Task: estimate the PBEsol ΔSCF, scaled to measurement result for trigonal Rb₂GdScO₄ (P3̄1m) (site: Gd1).
Answer: estimated E_abs (Ce³⁺, lowest 4f→5d) 2.12 eV

Q: What does r2SCAN+U ΔSCF, scaled to measurement give for Y2NF3 (I-42d)?
A: The estimated E_abs (Ce³⁺, lowest 4f→5d) is 3.13 eV.

Task: estimate the r2SCAN+U ΔSCF, scaled to measurement result for monoclinic BaGaAlO₄ (C2) (remark: in a strongly distorted host).
Answer: estimated E_abs (Ce³⁺, lowest 4f→5d) 3.83 eV

Q: What does r2SCAN+U ΔSCF, scaled to measurement give for tetragonal Y₂BeAl₂O₇ (P4̄2₁m)?
A: The estimated E_abs (Ce³⁺, lowest 4f→5d) is 3.16 eV.